Calculations on L12 Ag$_3$In (-1.5% isotropic strain within the (001) plane) with DFT (PBEsol) (remark: doubtful: the k-mesh, or the interpolation on it, may be too coarse) yield a bulk resistivity at room temperature of 5.2 uOhm cm.

With DFT-LDA, we obtain for TiV2B6 (R-3m) a volume of 7.7 Å³/atom.

Calculations on GeSi$_8$C$_3$ (Cm) (-1% [001] uniaxial strain) with DFT (PBE) yield a volume of 16.2 Å³/atom.

With HSE03, we obtain for w-BN (sheared by +3% between the [1$\bar{1}$00] and [0001] axes) a theoretical minimum direct band gap of 9.628 eV. Experimentally, BN (hexagonal (h-BN), P63/mmc) has a smallest direct gap of 6.45 eV (film, doped, 300 K, photocurrent excitation spectroscopy).